Calculated properties

DFT (r2SCAN) predicts that tetragonal GdRuIrGe2 (space group #119) has a magnetic moment per atom of 0.00 μB/atom. DFT (r2SCAN) gives tetragonal Fe3Si (space group #139) a Fe 3d contribution to N(E_F) in states per eV per Fe atom of 0.42 and a Si 3p contribution to N(E_F) in states per eV per Si atom of 0.22. DFT (r2SCAN) gives tetragonal ordered Ba0.8Sr0.2Mg (space group #123) a real part of the dielectric constant at a wavelength of 633 nm of -1.8 and an imaginary relative permittivity (2nk) at 633 nm of 13. rVV10 predicts that cubic Ta2TiIr (space group #225) has a lowest zone-center optical phonon frequency (negative if imaginary) of 146.8 cm^-1. MACE-MPA-0 (machine-learned potential) gives chalcopyrite ZnSnAs2 a lowest zone-center optical phonon frequency (negative if imaginary) of 64.03 cm^-1. DFT (r2SCAN) gives SrScGa2 (space group P4/mmm) an unscreened Drude plasma energy of 4.49 eV, a smallest principal value of unscreened ħω_p of 3.51 eV, an energy of the lowest plasmon mode of 12.62 eV, a LSPR quality factor −ε′/ε″ (λ = 633 nm) of 0.14, a solar-weighted absorptance of an optically thick sample of 43 % and a T_vis of a 10 nm film of 24 %. r2SCAN+rVV10 gives triclinic C24H32N8O6S2 (space group #2) a volume of 9.4 A^3/atom. DFT (r2SCAN) gives Pr2Ti2O5S2 (space group I4/mmm) a G-modulus of 59.4 GPa, a Young's modulus (Y) of 155 GPa, a Poisson's ratio (μ) of 0.31, a density of 4.95 g cm⁻³, a bulk modulus under hydrostatic loading of 130 GPa and a universal anisotropy index A^U of 1.0. r2SCAN+rVV10 gives tetragonal K2NpO4 (space group #139) a volume of 17.1 A^3/atom. DFT (r2SCAN) gives rhombohedral YScMg2Pd4 (space group #166) a density of states at the Fermi energy of 0.51 per eV per atom. r2SCAN+U predicts that triclinic La4MgMo2O12 (space group #2) has a density of 6.17 g cm⁻³ and an energy relative to competing phases of 47 meV atom⁻¹. DFT (r2SCAN) predicts that tetragonal Pd14InTe (space group #123) has a reflectivity at 450 nm of 59 %, a reflectivity at 550 nm of 61 %, a reflectivity at 633 nm of 66 % and a reflectivity at 650 nm of 66 %. r2SCAN with HSE06 band edges predicts that the InGaP2(110)/SrVO3 interface (remark: this method failed its lab check) has a φ_Bn of 0.44 eV and a φ_Bp of 1.29 eV. DFT (r2SCAN) gives cubic Zn2Ti3O8(2 1 0) surface (space group #212) (O termination above Zn and TiO3, from the bulk band edges) a surface ionization potential of 7.62 eV. DFT-PBEsol predicts that chalcopyrite AgInS2 (space group #122) (-1% uniaxial strain along [110]) has an energy relative to the unstrained structure of 0.398 meV atom⁻¹ and an applied uniaxial stress (σ > 0 for tension) of -0.480 GPa. rVV10 predicts that MgZn2Cl6 (space group C2/m) has a lowest zone-center optical phonon frequency (negative if imaginary) of 57.37 cm^-1. DFT (r2SCAN) predicts that tetragonal Ca4Rh2Ag (space group #139) has a density of states at the Fermi energy of 0.47 per eV per atom. DFT (r2SCAN) gives monoclinic IrI2Cl (space group #12) a band gap E_g neglecting spin-orbit coupling (r2SCAN) of 1.39 eV. r2SCAN+rVV10 predicts that CuSn2S4 (space group Fd-3m) has a minimum plasma energy over polarizations of 3.26 eV, a median-to-maximum ratio of the plasma frequencies along the three principal axes of 1, an integrated solar absorptance A_sol of an optically flat surface of 68 %, a visible light transmittance of a film 200 nm thick of 1 %, a LSPR quality factor −ε′/ε″ (λ = 555 nm) of 0.00 and a reflectivity at 555 nm of 29 %. r2SCAN+rVV10 predicts that amorphous hafnium aluminum oxide (Hf0.54Al0.46O1.77) (remark: a learned potential made the glass) has a specific heat capacity in the harmonic approximation at 500 K of 0.436 J/(g K) and a specific heat capacity in the harmonic approximation at 600 K of 0.454 J/(g K). PBE0 gives CaSnO3 (space group R-3) a computed energy gap of 5.59 eV. When it is measured, the band gap is 4.4 eV (powder, optical absorption). DFT (r2SCAN) gives monoclinic Sc6SeS5 (space group #12) a compression modulus of 102 GPa. r2SCAN+rVV10 predicts that monoclinic Tl3La2TmS6 (space group #12) (remark: 4f levels left out) has a computed energy gap of 1.90 eV. r2SCAN+rVV10 shifted to the HSE06 gap gives rhombohedral SrCaPI (space group #160) a computed absorption edge offset above E_g of 0.24 eV, a direct optical absorption onset E_onset at 10 μm⁻¹ of 2.90 eV, a direct absorption coefficient at 589 nm of 0.00 per μm and an ideal PCE at 0.5 μm absorber thickness (direct transitions only) of 10.3 %. r2SCAN+rVV10 predicts that C14H8Cl2O2 (space group P2/c) has a formation energy relative to the convex hull of 269 meV atom⁻¹, a cohesion energy of 5.32 eV per atom and a density of 1.65 g cm⁻³. DFT (r2SCAN) gives Ti5TaIr2 (space group P-4m2) a ρλ figure of merit along the worst transport axis of 21.3 ×10⁻¹⁶ Ω m². DFT (r2SCAN) gives hexagonal LaNi2Rh3(10-10) surface (space group #191) (LaRh termination above Ni) an electron work function of 3.05 eV. hybrid DFT (HSE06) predicts that orthorhombic Ag3TaTe2Se2 (space group #35) has a computed minimum direct band gap of 2.49 eV, a computed SOC-corrected band gap of 1.88 eV and a computed direct band gap with SOC of 2.42 eV. DFT (r2SCAN) predicts that Pd5CdAs (space group P4/mmm) has an abs. cross section per particle volume (small sphere in water, 400–700 nm) of 18 μm²/μm³ and an abs. cross section per particle volume (small sphere in water, 700–1350 nm) of 4.5 μm²/μm³. r2SCAN+U gives hexagonal BaFe4O7(10-11) surface (space group #176) (a half-occupied layer of O termination above Ba (out of BaO2), 2 O (out of BaO2), Fe, Fe, O, a half-occupied layer of O and Fe, from the bulk band edges) a surface electron affinity χ of 3.45 eV. r2SCAN+rVV10 gives Sn4BiSbTe2 (space group P2/m) a tin 5s occupation number per atom of 1.7, an occupied Sn 5s band center relative to the Fermi level of -6.57 eV, a tin 5p occupation number per atom of 2.2, a bismuth 6s occupation number per atom of 1.7, an occupied Bi 6s band center relative to the Fermi level of -10.88 eV and a bismuth 6p occupation number per atom of 3.3. DFT-PBEsol predicts that PdFeOTe (space group P4/nmm) has a volume of 15.5 A^3/atom.